Computed values

half-Heusler GdPdBi / r2SCAN+rVV10 / frequency-pressure slope of the highest phonon mode: 3.6 cm-1/GPa / mode Grüneisen parameter of the highest-frequency phonon: 2.30 / min. Grüneisen γ (modes ≥ 50 cm-1): 1.9 / bulk modulus B: 88 GPa
SnS2 in Fd-3m / r2SCAN / frequency-pressure slope of the highest phonon mode: 4.2 cm-1/GPa / mode Grüneisen parameter of the highest-frequency phonon: 0.58 / min. Grüneisen γ (modes ≥ 50 cm-1): -0.4 / bulk modulus B: 45 GPa; vs measured: SnS2 (berndtite, P-3m1): bulk modulus = 29 GPa (single crystal, linear P-V fit to 5 GPa, static compression)
alpha-FeSO4 / r2SCAN+U / frequency-pressure slope of the highest phonon mode: 5.3 cm-1/GPa / mode Grüneisen parameter of the highest-frequency phonon: 0.30 / min. Grüneisen γ (modes ≥ 50 cm-1): 0.0 / bulk modulus B: 68 GPa
Fe2P-type Mn2P in P-62m / r2SCAN (remark: In frozen waves, with the same functional and other k-points, the mode nearest to the one at 317 cm⁻¹ lies at 330, so that frequency is doubtful) / frequency-pressure slope of the highest phonon mode: 6.1 cm-1/GPa / mode Grüneisen parameter of the highest-frequency phonon: 1.51 / min. Grüneisen γ (modes ≥ 50 cm-1): 0.25 / bulk modulus B: 105 GPa
Co(C10H8N2)(C2O4) in C2 / r2SCAN+rVV10 / frequency-pressure slope of the highest phonon mode: 6.1 cm-1/GPa / mode Grüneisen parameter of the highest-frequency phonon: 0.04 / min. Grüneisen γ (modes ≥ 50 cm-1): -0.5 / bulk modulus B: 20 GPa
YNiGa4 in Cmcm / r2SCAN / frequency-pressure slope of the highest phonon mode: 4.5 cm-1/GPa / mode Grüneisen parameter of the highest-frequency phonon: 1.55 / min. Grüneisen γ (modes ≥ 50 cm-1): 1.0 / bulk modulus B: 97 GPa
Co3GaAl2 in P4/mmm / r2SCAN / frequency-pressure slope of the highest phonon mode: 3.8 cm-1/GPa / mode Grüneisen parameter of the highest-frequency phonon: 1.57 / min. Grüneisen γ (modes ≥ 50 cm-1): 1.5 / bulk modulus B: 174 GPa
HoTl in Pm-3m / r2SCAN / frequency-pressure slope of the highest phonon mode: 2.9 cm-1/GPa / mode Grüneisen parameter of the highest-frequency phonon: 2.20 / min. Grüneisen γ (modes ≥ 50 cm-1): 2.2 / bulk modulus B: 64 GPa
EuPtGe3 in I4mm / r2SCAN / frequency-pressure slope of the highest phonon mode: 4.5 cm-1/GPa / mode Grüneisen parameter of the highest-frequency phonon: 1.81 / min. Grüneisen γ (modes ≥ 50 cm-1): 0.9 / bulk modulus B: 95 GPa
Na2Ta4O11 in R-3c / r2SCAN / frequency-pressure slope of the highest phonon mode: 4.3 cm-1/GPa / mode Grüneisen parameter of the highest-frequency phonon: 0.80 / min. Grüneisen γ (modes ≥ 50 cm-1): -2.6 / bulk modulus B: 166 GPa
MgNi3C in Pm-3m / r2SCAN / frequency-pressure slope of the highest phonon mode: 6.5 cm-1/GPa / mode Grüneisen parameter of the highest-frequency phonon: 2.14 / min. Grüneisen γ (modes ≥ 50 cm-1): 0.2 / bulk modulus B: 188 GPa; vs measured: bulk modulus = 156.9 GPa (powder, synchrotron XRD in a diamond anvil cell to 32 GPa)